Values from experiment

| formula | cell volume [Å³], measured |
|---|---|
| Ca3SnN (Pm-3m, 5 atoms per cell, powder X-ray diffraction) | 121 |
| Cu2CdSnSe4 (stannite, I-42m, 16 atoms per cell, 300 K) | 387.4 |
| H12PtC4S2I4 (P21/c, 46 atoms per cell, 293 K, diffraction) | 740.2 |
| Ba2MgB6O12 (R-3, hexagonal axes, 63 atoms per cell, 293 K, diffraction) | 728.7 |
| Bi2Te2SeO10 (C2/c, Z = 4, 173 K, diffraction) | 890 |